Values from experiment

Experiment gives Ba2MnTeO6 (Fm-3m, 40 atoms per cell, 2.1 K, neutron powder diffraction) a cell volume of 552.7 Å³. Experiment gives C5S3N5Cl (P21/c, 56 atoms per cell, 293 K, diffraction) a cell volume of 929.5 Å³.